Calculated properties

When barium technetium bismuth oxide (Ba39TcBi16O16) (I4/mmm) is calculated with r2SCANh (remark: the magnetic order is undecided), the site magnetic moment (max.) is 2.49 Bohr magnetons and the net magnetization is 0.02 T.
When lanthanum bismuth sulfide (La5Bi4S) (Immm) is calculated with r2SCAN+rVV10, the atomic volume is 34.1 Å^3/atom.
We ran HSE06 + spin-orbit coupling on holes in magnesium mercury selenide (MgHgSe2) (Cm) and found that its (S²σ/τ)_max at T = 300 K is 7.7 ×10¹⁰ W/(m K² s), its (S²σ/τ)_max at T = 600 K is 22 ×10¹⁰ W/(m K² s) and its (S²σ/τ)_max at T = 900 K is 37 ×10¹⁰ W/(m K² s).
When MoIrCo5Al (Amm2) (-0.5% biaxial strain in the (100) plane) is calculated with LDA (remark: doubtful: the average over energy may be far from the value at the Fermi level itself, and can even change the other way), the density of states N(E) averaged over approximately E_F ± 0.2 eV is 1.226 states/eV per atom.
When the V(Si) defect in NaLi3SiO4 (I41/a) (under the most favorable growth conditions for the defect) is calculated with r2SCAN with HSE06 band edges (remark: further charges may be stable), the formation energy ΔE_f with the Fermi level at the center of the bandgap is 3.97 eV.
We ran r²SCAN on the Ti-Mn-Pt compound Ti2MnPt (P4/mmm) and found that its maximum ρλ over the transport axes is 14.7 ×10⁻¹⁶ Ω m².
When the Eu-Pd-Al compound EuPd2Al3 (P6/mmm) is calculated with r²SCAN, the hyperbolic window width is 0.00 eV and the mean imaginary dielectric constant ε₂ due to interband transitions at wavelengths of 800 to 2500 nm is 45.
When rubidium potassium selenide (Rb3KSe2) (P-4m2) is calculated with PBE0-1/3, the atomic volume is 42.0 Å^3/atom.
When the La-Ni-Pd-In compound La2Ni2Pd5In (P4/mbm) is calculated with r²SCAN, the hyperbolic window width is 0.00 eV and the mean imaginary dielectric constant ε₂ due to interband transitions at wavelengths of 800 to 2500 nm is 39.
When the Hf-Zr-Co compound HfZr5Co6 (Immm) is calculated with r2SCAN + spin-orbit coupling, the magnetic polarization J (spin only) is 0.34 T.
When an orthorhombic perovskite BaTiO3(100)/Cu2CdGeTe4(001) stack is calculated with r2SCAN+rVV10, the ideal work of separation is 0.610 J/m^2, the minimum interfacial distance is 1.93 Å and the interface dipole (ID) is -0.219 eV.
We ran r²SCAN on the Sr-La-Ga compound SrLaGa3 (Cmcm) and found that its modulus of elasticity in shear is 28 GPa and its Young's modulus E is 72 GPa.
When chromium molybdenum nitride (CrMoN2) (P63/mmc) is calculated with HSE, the calculated E_g is 0.00 eV.
We ran r²SCAN on Zr6CCl14 (Cmce) and found that its bulk/shear modulus ratio is 1.45, its v_l is 3.73 km/s, its transverse speed of sound is 2.23 km/s, its Debye velocity is 2.47 km/s, its Debye characteristic temperature is 252 K and its amorphous limit of the lattice thermal conductivity is 0.53 W/(m·K).
We ran r2SCAN+rVV10 on tantalum nickel sulfide (TaNiS5) (Cmcm) and found that its modulus of elasticity in shear is 20.9 GPa, its Young's modulus E is 54.5 GPa, its Poisson's ratio (μ) is 0.30, its crystal density is 5.13 g/cm³, its incompressibility K is 34.0 GPa and its A^U is 8.5.
When the (010) surface of Al2PN (Cm) (5.2 Å film) is calculated with r²SCAN, the mean NN distance is 1.951 Å, the distance between the top and bottom atomic planes of the slab is 4.300 Å and the shortest nearest-neighbor distance is 1.792 Å.
When ruthenium-99 Mössbauer spectra of La-Co-Ru-Ga compound LaCoRuGa2 (I-4m2) is calculated with r²SCAN, the δ_IS (Ru, rel. to Ru metal) is -0.29 mm/s, the Ru Mössbauer quadrupole coupling constant e²qQ is 0.60 mm/s, the V_zz(Ru) is 7.74 ×10²¹ V/m² and the ruthenium electric field gradient (EFG) asymmetry parameter is 0.00.
When Nb2Te (P4/nmm) is calculated with r²SCAN, the ω_p,mid/ω_p,max (principal values) is 1, the total solar absorptance of a smooth, flat surface is 46 %, the visible light transmittance of a film 10 nm thick is 26 %, the Q_LSP (−ε′/ε″) at 633 nm is 0.00, the reflectivity at 633 nm is 55 % and the 633 nm reflectivity contrast between light polarizations is 7 points.
We ran r²SCAN on Ca4Al6O12Te (I-43m) (evaluated at temperature T = 600 K) and found that its frequency below which phonons contribute 50% of κ_L is 87 cm-1 and its frequency below which phonons contribute 90% of κ_L is 465 cm-1.
We ran HSE on BaMgOPo (P63mc) (+3% biaxial strain in the (0001) plane, other dimensions held) and found that its calculated smallest valence-to-conduction band gap at the same k-point is 2.476 eV, its strain energy E_s is 14.94 meV/atom and its mean in-plane normal stress in the tension-positive convention is 2.626 GPa.
We ran HSE on Sn(BF4)I (C2/m) and found that its calculated minimum direct band gap is 4.26 eV, its calculated band gap with SOC is 3.87 eV and its calculated lowest direct energy gap with spin–orbit effects is 4.05 eV.
When copper manganese tin sulfide (Cu2MnSnS4) (Fmm2) is calculated with HSE, the conduction-band effective mass is 0.24 m₀.
When LaYIr2Ga2 (P-3m1) is calculated with r²SCAN, the ⟨q_Bader⟩(La) is 1.59 e, the ⟨q_Bader⟩(Y) is 1.74 e, the ⟨q_Bader⟩(Ir) is -1.70 e and the ⟨q_Bader⟩(Ga) is 0.03 e.
We ran r2SCAN+rVV10 on Zr2O3(CO3) (P21/c) and found that its crystal density is 4.89 g/cm³, its formation energy ΔE_cp relative to the most competing phases is 1 meV/atom and its crystal binding energy relative to isolated atoms is 7.08 eV atom⁻¹.
When rubidium lithium silver chloride (RbLiAg2Cl4) (I222) is calculated with r2SCAN+rVV10, the energy above the convex hull is 22 meV/atom, the crystal binding energy relative to isolated atoms is 3.17 eV atom⁻¹ and the crystal density is 3.83 g/cm³.
We ran r²SCAN on Al2AsBi (C222) and found that its lowest Γ-point phonon frequency excluding acoustic modes (imaginary reported as negative) is 54.94 cm-1, its lattice thermal conductivity at 300 K, averaged over x, y and z is 16.93 W/(m·K) and its directionally averaged lattice thermal conductivity at 300 K without isotope scattering is 16.93 W/(m·K).
We ran r2SCAN+rVV10 on sodium thallium silver chloride (Na3Tl3AgCl8) (C2/m) and found that its average spin moment m_s per Ag site including the moments it induces is 1 Bohr magnetons.
When marcasite-type FeSe2 (ε_biax = +1% in the (010) plane) is calculated with GGA-PBEsol, the lowest Γ-point phonon frequency excluding acoustic modes (imaginary reported as negative) is 147.8 cm-1, the lattice thermal conductivity at 300 K, averaged over x, y and z is 26.56 W/(m·K) and the directionally averaged lattice thermal conductivity at 300 K without isotope scattering is 31.38 W/(m·K). When unstrained FeSe2 (Pnnm) is measured, the thermal conductivity is 7.96 W/(m K) (polycrystal, 99.7% dense, 300 K, less the electrons' part, laser flash).
We ran r2SCAN+U on yttrium cobalt gold oxide (YCo4Au3O12) (Im-3) and found that its V_zz(Y) is 0.00 ×10²¹ V/m², its V_zz(Co) is -1.37 ×10²¹ V/m², its cobalt electric field gradient (EFG) asymmetry parameter is 0.00, its size of the Co NMR quadrupolar coupling C_Q is 13.9 MHz, its highest NQR transition frequency for Co is 2.97 MHz and its V_zz(O) is -13.3 ×10²¹ V/m².
When barium strontium oxide (BaSrO2) (Pmma) is calculated with GGA-PBEsol, the atomic volume is 18.4 Å^3/atom.
We ran r2SCAN + spin-orbit coupling on free carriers (electrons) in hafnium zirconium oxide (Hf3ZrO8) (I-42m) and found that its (S²σ/τ)_max at T = 300 K is 16 ×10¹⁰ W/(m K² s), its (S²σ/τ)_max at T = 600 K is 30 ×10¹⁰ W/(m K² s) and its (S²σ/τ)_max at T = 900 K is 36 ×10¹⁰ W/(m K² s).
When the Sr-Ca-Cd compound Sr5CaCd4 (P4/mmm) (+2% biaxial strain parallel to (001), zero out-of-plane strain) is calculated with GGA-PBEsol, the density of states N(E) averaged over approximately E_F ± 0.2 eV is 0.833 states/eV per atom, the strain energy E_s is 4.340 meV/atom and the mean in-plane normal stress in the tension-positive convention is 1.088 GPa.